First-principles data

Q: What does r2SCAN+rVV10 give for kaolinite Al2Si2O5(OH)4 (remark: without LO-TO splitting)?
A: The top optical phonon is 3814 cm-1.
Experimentally, it has a highest zone-centre phonon of 3684 cm⁻¹ (powder, Raman).

Q: What does PBEsol give for K2LiIrCl6 (I4/m) (on the lattice of Rb2LiIrCl6) (remark: without LO-TO splitting)?
A: The top optical phonon is 330 cm-1.